Within a hybrid's calculation of manganese's light (HSE06 ΔSCF on r2SCAN+U's structure, scaled to measurement), La2MgGeO6 (R-3) is found to have a Mn²⁺ photoluminescence (PL) energy of 1.603 eV. Within a hybrid's calculation of manganese's light (HSE06 ΔSCF on r2SCAN+U's structure, scaled to measurement), Mg2SCl2 (P-3m1) is found to have a Mn²⁺ photoluminescence (PL) energy of 1.878 eV. magnesium monosulfide (F-43m) was studied in a hybrid's calculation of manganese's light (HSE06 ΔSCF on r2SCAN+U's structure, scaled to measurement), where its Mn²⁺ photoluminescence (PL) energy equals 2.229 eV.